First-principles data

PBEsol predicts that zinc-blende SiGe (P = 1.5 GPa) (remark: without LO-TO splitting) has a highest Γ-point phonon frequency of 417 1/cm. In experiments on Si0.5Ge0.5 (diamond-type random alloy, Fd-3m), the highest zone-centre phonon is 490 cm⁻¹ (film, 300 K, Raman scattering).
r2SCAN+rVV10, from the optical spectrum predicts that PdTeI in No. 131 has a Drude plasma frequency of 4.01 eV.
r2SCAN gives Ti2CdBaO6 in No. 26 a formation enthalpy of -2.91 eV atom⁻¹.
PET-MAD-S 1.6 (machine-learned potential) gives B2 CoAl in Pm-3m (+2.25% biaxial strain in the (111) plane) an energy difference ΔE with respect to the unstrained lattice of 13.71 meV per atom and a mean in-plane stress σ∥ (positive = tensile) of 8.369 GPa.
r2SCAN predicts that SnNiLi2 in No. 216 has an α_sol (flat surface) of 33 %, a −ε′/ε″ (633 nm) of 1.04, a reflectance at 633 nm of 63 %, a luminous transmittance in daylight (10 nm film) of 51 %, a ΔR between polarizations at 633 nm of 0 points and a ⟨ε2^inter⟩ (λ = 800–2500 nm) of 11.5.
PBEsol gives AlNiRhTi in No. 99 a cell volume per atom of 13.2 Å3/atom.
HSE06 gives KRbAsP2 in No. 69 a calculated minimum direct energy gap of 1.18 eV.
PBE+D3(BJ) gives a 2D sheet of MoSeTe (bilayer, parallel stacking, Te over Se) an interlayer binding energy of the bilayer of 0.361 J/m2.
PET-OMat-S (machine-learned potential) predicts that AlIn2N3 in No. 164 has a cell volume per atom of 11.5 Å3/atom.
r2SCAN predicts that IrCe in No. 63 has a cell volume per atom of 21.8 Å3/atom.
r2SCAN predicts that Ru5Zn2Se10S2 in No. 29 has a cell volume per atom of 18.0 Å3/atom.
r2SCAN gives AgKRb2F6 in No. 14 a mass per unit volume of 3.88 g/cm^3, a ΔE vs. competing phases of -31 meV per atom and a cohesive energy of the solid of 3.39 eV atom⁻¹.
PBE predicts that NbSrN2 in No. 166 (non-spin-polarized) has a calculated band gap of 0.00 eV.
PBE gives ReAuO4 in No. 63 a formation enthalpy of -1.16 eV atom⁻¹.
r2SCAN predicts that Mn2LaKO6 in No. 123 has a calculated minimum direct energy gap of 0.74 eV.
r2SCAN predicts that LiNa5Si2O7 in No. 1 has a mass per unit volume of 2.65 g/cm^3 and a ΔE vs. competing phases of 34 meV per atom.
PET-OMat-S (machine-learned potential) gives β′-ZnAg in No. 221 (-1.5% (001) biaxial strain) a cell volume per atom of 16.1 Å3/atom. As measured, unstrained ZnAg (Pm-3m) has a volume of 15.72 Å³/atom (diffraction).
HSE06 predicts that HfZr2TiO8 in Cm has a calculated direct band gap of 4.594 eV.
PET-OMat, harmonic (on a structure that the potential relaxed and DFT didn't) gives cubic double perovskite RuCrSr2O6 a lowest Γ-point optical phonon frequency from a machine-learned potential (negative if imaginary) of -122 1/cm, a highest zone-centre mode wavenumber from an ML force field neglecting LO/TO splitting of 790 1/cm, a MLIP-predicted frequency of the softest cell-doubling mode (negative for an unstable mode) of -102 1/cm, a largest imaginary phonon frequency from a machine-learning potential (given as negative, 0 if none) of -122 1/cm, a highest phonon frequency from a machine-learned interatomic potential of 790 1/cm and an octahedral tilt frequency ω_tilt (MLIP, negative if imaginary) of -122 1/cm.
r2SCAN gives TcIrFe2O8 in No. 35 a cell volume per atom of 10.4 Å3/atom.
PET-OMAD-S (machine-learned potential) gives W in Im-3m (-2% biaxial strain in the (001) plane) an energy difference ΔE with respect to the unstrained lattice of 17.84 meV per atom and a mean in-plane stress σ∥ (positive = tensile) of -9.354 GPa.
HSE06 gives BiSiTe3 in R-3 a calculated minimum direct energy gap of 1.24 eV. Experiment gives BiSiTe3 (R-3) a band gap of 0.25 eV (infrared absorption edge).
r2SCAN+rVV10 gives HfMgTl2S4 in No. 121 a mass per unit volume of 6.13 g/cm^3, a ΔE vs. competing phases of 139 meV per atom and a cohesive energy of the solid of 4.36 eV atom⁻¹.
r2SCAN predicts that SnIn2 in No. 139 has a mass per unit volume of 7.22 g/cm^3, a cohesive energy of the solid of 2.61 eV atom⁻¹ and an electronic DOS g(EF) of 0.44 per eV per atom.
HSE06 gives ScBiTe3 in No. 12 a calculated band gap of 0.85 eV.
PBE gives Li2MnTeO6 in Pnn2 a maximum magnetic moment on an individual atom of 2.36 Bohr magnetons, a saturation magnetic polarisation Js of 0.00 T and an energetic preference for ferromagnetism over the lowest-lying alternative ordering of -9 meV per magnetic atom.
PBE gives Tl2Rh in No. 140 a total magnetic moment per atom of 0.00 μB per atom.
rev-vdW-DF2 predicts that NbW2CrAsP in P4mm (1 + 1 superlattice) has a calculated band gap of 0.00 eV.
HSE06 predicts that tantalum(V) iodide (TaI5) in No. 62 has a calculated band gap of 1.66 eV.
r2SCAN predicts that PdBeS2 in No. 131 has a cell volume per atom of 16.6 Å3/atom.
r2SCAN+rVV10 predicts that Ba2P7Te in No. 12 has a formation enthalpy of -0.71 eV atom⁻¹.
HSE06 gives ZrO2 in P42/nmc a calculated band gap of 5.71 eV. Experimentally, it has a band gap of 5.8 eV (tetragonal).